First-principles data

At the r²SCAN level, tetragonal Pd2MnSn [P4/mmm] shows a largest spin moment within a sphere of 4.28 μB. In the lab, Pd2MnSn (Fm-3m) shows an ordered moment of 4.23 μB (for Mn, magnetic and neutron diffraction study). According to r²SCAN, tetragonal V2NiPd [P4/mmm] has a largest spin moment within a sphere of 0.97 μB.